Calculated properties

When the thallium gallium iodide TlGaI<sub>4</sub> [#14] is calculated with r2SCAN+rVV10, the atomic volume is 40.8 Å3/atom.
When Tl3MnSn2Te6 [C2/m] is calculated with r2SCAN+rVV10, the atomic volume is 30.9 Å3/atom.
When intermetallic Sc<sub>3</sub>ZrCo<sub>8</sub> [#160] is calculated with DFT-r2SCAN, the atomic volume is 13.7 Å3/atom.
We ran DFT-r2SCAN on Ce5Fe2B6 [R-3m] and found that its atomic volume is 15.6 Å3/atom.
We ran DFT-r2SCAN on the silver copper fluoride Ag<sub>6</sub>CuF<sub>8</sub> [#12] and found that its atomic volume is 14.2 Å3/atom.
We ran mBEEF on the gallium aluminum nitride GaAl<sub>4</sub>N<sub>5</sub> [#44] and found that its atomic volume is 10.5 Å3/atom.
When Fe2NiIr5 [I4/mmm] is calculated with DFT-r2SCAN, the atomic volume is 13.4 Å3/atom.
When C<sub>4</sub>H<sub>6</sub>N<sub>2</sub>OS [#19] is calculated with r2SCAN+rVV10, the atomic volume is 9.9 Å3/atom. Measurements on it find a volume of 10.69 Å³/atom (293 K, diffraction).